{"compound": "Ca3O12Te2Zn3 garnet", "system": "Li substitutional on Ca", "method": "hybrid DFT (HSE06)", "remark": "further charges may be stable", "(0/-) charge transition level above the VBM [eV]": 0.81, "(0/-) charge transition level below the CBM [eV]": 3.42}
{"compound": "AgLiP2", "space_group": "No. 12", "method": "DFT (r2SCAN)", "volume [Å^3/atom]": 19.0}
{"compound": "La3OS2", "space_group": "No. 164", "method": "DFT (r2SCAN)", "DOS at E_F [per eV per atom]": 0.48}
{"compound": "S3SeSn3", "space_group": "No. 11", "system": "at 300 K", "method": "r²SCAN+rVV10", "force from third-order IFCs as % of that from second-order IFCs at classical thermal displacements": 20, "Γ_4ph as a percentage of Γ_total for heat-carrying phonons": 19, "percentage of lattice thermal conductivity from wave-like tunnelling": 15}
{"compound": "galena (lead sulphide)", "space_group": "No. 225", "system": "+1% biaxial strain in the (111) plane", "method": "DFT (LDA)", "volume [Å^3/atom]": 25.2, "measured": "unstrained PbS (Fm-3m): volume = 25.86 Å³/atom (120 K, diffraction)"}
{"compound": "TlMnNpTe3", "space_group": "P21/m", "method": "r²SCAN+rVV10", "largest sphere-integrated spin magnetic moment [Bohr magnetons]": 4.23}
{"compound": "AmFr3O6Sb2", "space_group": "No. 164", "method": "DFT (r2SCAN)", "Am magnetic moment [Bohr magnetons]": 5.48}
{"compound": "MgNa2S4Th", "space_group": "No. 10", "method": "DFT (r2SCAN)", "per-atom electron population of the occupied Th(6d) states": 2.3, "per-atom electron population of the occupied Th(5f) states": 0.7, "DOS-weighted average of E − E_VBM over occupied Th 5f states [eV]": -1.03, "per-atom electron population of the occupied S(3p) states": 5.0, "DOS-weighted average of E − E_VBM over occupied S 3p states [eV]": -1.43}
{"compound": "beta-ErLiO2", "method": "DFT (r2SCAN)", "optical permittivity ε_opt": 3.47, "ionic dielectric constant": 9.63, "RI": 1.86, "double refraction": 0.029, "reflectivity below the band gap": 0.091, "electronic polarizability [Å³ per formula unit]": 5.37}
{"compound": "TmCu2Ge2", "space_group": "I4/mmm", "method": "DFT (r2SCAN)", "plasma energy ħω_p [eV]": 4.7, "Fermi-surface rms of the electron group velocity [×10⁶ m/s]": 0.85, "density of states at the Fermi level for both spins [per eV per atom]": 0.19, "EPC constant λ": 0.25, "electron-phonon coupling parameter for transport": 0.26, "phonon energy at 50% of the integrated transport EPC strength λ_tr [meV]": 12}
{"compound": "CsFSTl2", "space_group": "No. 11", "method": "r²SCAN+rVV10", "energy separation between the two highest valence bands [eV]": 0.48}
{"compound": "NdMg2 (111) on top of AlN (0001)A", "method": "r²SCAN+rVV10", "remark": "this method failed a lab check: work of separation", "interfacial work of separation [J m⁻²]": 3.18}